DFT results

TiMo15 intermetallic (space group Cmmm, No. 65) was studied in r²SCAN, where its density of electronic states at ε_F equals 0.48 per eV per atom.
An atomically thin sheet of GeC (germanium carbide) (space group P2/m, No. 10) (thickness 1 layer) was studied in r²SCAN+D3(BJ), where its cleavage energy E_cl equals 0.42 J m⁻².
Within r²SCAN shifted to the HSE06 gap, ordered Cd0.5Zn0.5S (space group Pmn21, No. 31) is found to have a calculated blueshift of the absorption onset from the bandgap of 0.12 eV, a photon energy hν at the 10 per micron onset of direct absorption of 3.98 eV, a direct absorption coefficient at 589 nm of 0.00 per μm and a theoretical maximum power conversion efficiency of a 0.5 μm thick solar cell from direct absorption of 9.0 %.
Na2CuZnF8 (sodium copper zinc fluoride) (space group Cmmm, No. 65) was studied in r²SCAN, where its Cu local moment equals 0.99 μB and its Zn local moment equals -0.20 μB.
Ni9O10 (nickel oxide) (space group P-1, No. 2) was studied in r²SCAN+U, where its modulus of rigidity (G) equals 97.8 GPa, its E equals 250 GPa, its Poisson's ratio ν equals 0.28, its theoretical density equals 6.39 g cm⁻³, its bulk modulus B equals 188 GPa and its universal anisotropy factor A_U equals 0.13.
Pd4AuBi (space group C2/m) was studied in r²SCAN, where its zz component of the Bi electric-field-gradient tensor in its principal axis system equals 27.2 ×10²¹ V/m², its η_Q(Bi) equals 0.18, its abs(C_Q) for Bi equals 277 MHz and its position of the highest-frequency peak in the bismuth NQR spectrum equals 46.1 MHz.
CsSnS3 (cesium tin sulfide) (space group P-1, No. 2) (start: r²SCAN) was studied in G₀W₀@r²SCAN, where its lowest direct QP gap from one-shot GW starting from r2SCAN equals 3.52 eV and its E_g,dir − E_g (G0W0 on r2SCAN) equals 0.10 eV. Experiment gives CsSnS3 (P-1) a band gap of 2.44 eV (triclinic).
Within r²SCAN, ordered Ga0.375Al0.625 (space group Fmmm, No. 69) is found to have a V/N of 16.4 Å3/atom.
Within HSE06, V_O in Ti3Bi6TeO18 (space group P1, No. 1) (crystallographic site 1a located at 0.39, 0.04, 0.91) (remark: further charges may be stable) is found to have a (+2/0) level relative to the valence band maximum of 3.20 eV and a (+2/0) level's depth below the conduction band minimum of 0.54 eV.
Within GGA-PBEsol, PdRu7Ge4 (palladium ruthenium germanide) (space group P-3m1, No. 164) is found to have a theoretical density of 11.15 g cm⁻³, an average distance from each atom to its closest neighbor of 2.549 Å, a cell parameter a of 4.228 Å, a c of 10.62 Å and an average distance from the Ru site to its first coordination shell of 2.732 Å.
The Ti 2p core level of Gd2Ti2O7 (space group Fd-3m) (reference: titanium, in space group 194) was studied in r²SCAN, where its E_B measured from E_VBM equals 455.37 eV, its binding energy shift ΔE_B equals 1.57 eV, its core-level binding energy shift due to initial-state effects equals -0.14 eV and its final-state part of the XPS binding energy shift equals 1.71 eV.
Within r²SCAN, Ce_Al in non-crystalline aluminum-hafnium-oxygen (25 at.% Al, 12.5 at.% Hf and 62.5 at.% O) (avg. over sites) (remark: the same calculation in HSE06 failed its lab check; a learned potential made the glass) is found to have a (+1/0) level relative to the valence band maximum of 2.49 eV and a (0/−1) level relative to the valence band maximum of 4.08 eV.
Within r²SCAN, the (013) surface of SiO2 (space group Ibam) is found to have a surface energy σ of 1.83 J m⁻². In experiments on SiO2 (phase not stated), the mean surface energy is 0.3 J/m².
Within r²SCAN+rVV10, Ir_Co (next to 12 Co) in Co7Ni intermetallic (space group Fm-3m, No. 225) (3.57% Ir-doped) is found to have a DOS within ~0.4 eV of E_F of 0.857 states/eV per atom, a degree of spin polarisation around E_F of -69.21 %, a total magnetization of the cell of 53.93 μB and a maximum local spin moment of 1.978 μB.
orthorhombic perovskite strontium zirconium trioxide (space group Pnma, No. 62) was studied in optB88-vdW, where its V/N equals 14.0 Å3/atom. Experimentally, SrZrO3 (Pnma) has a volume of 13.79 Å³/atom (diffraction).
TaWMo2N4 (tantalum tungsten molybdenum nitride) (space group Amm2, No. 38) was studied in GGA-PBEsol, where its V/N equals 10.1 Å3/atom.
Ir2MnAl intermetallic (space group P4/mmm, No. 123) was studied in r²SCAN, where its Ir–Al nearest-neighbor distance equals 2.58 Å and its Ir–Mn nearest-neighbor distance equals 2.65 Å.
BaSrPd intermetallic (space group F-43m, No. 216) was studied in r²SCAN, where its V/N equals 37.3 Å3/atom.
Within r²SCAN, AgGd3GeS7 (space group P63, No. 173) is found to have an E above hull of 0.0 meV per atom, a cohesive energy of 4.90 eV per atom and a theoretical density of 5.69 g cm⁻³.
Within r²SCAN, v_S^0 in V3S4 (trivanadium tetrasulfide) (space group P63/m, No. 176) (Wyckoff position 6h (0.36, 0.31, 0.25), in the S-rich limit) is found to have an unrelaxed defect formation energy of 3.72 eV and a total moment difference (final − initial) of 1 μB.
Within r²SCAN, CsPbB3F12 (space group Cm, No. 8) is found to have an E above hull of 18 meV per atom, a cohesive energy of 4.99 eV per atom, a theoretical density of 3.61 g cm⁻³ and a formation energy with SOC of -3.042 eV per atom.
Within HSE06, PaOI (space group R-3m) is found to have a calculated VBM–CBM gap of 0.74 eV.
Within HSE06, Ca3Mg2Cu2P4 (calcium magnesium copper phosphide) (space group P-3m1, No. 164) is found to have an average electron effective mass of 0.44 m₀.
Within HSE06, the (P_Si + Si_Hf) complex in zircon-type hafnium(IV) silicate is found to have an E_b ((P_Si-Si_Hf)^+1 from P_Si^+1 + Si_Hf^0, positive = bound) of 0.64 eV and an E_b ((P_Si-Si_Hf)^0 from P_Si^+1 + Si_Hf^-1, positive = bound) of 0.81 eV.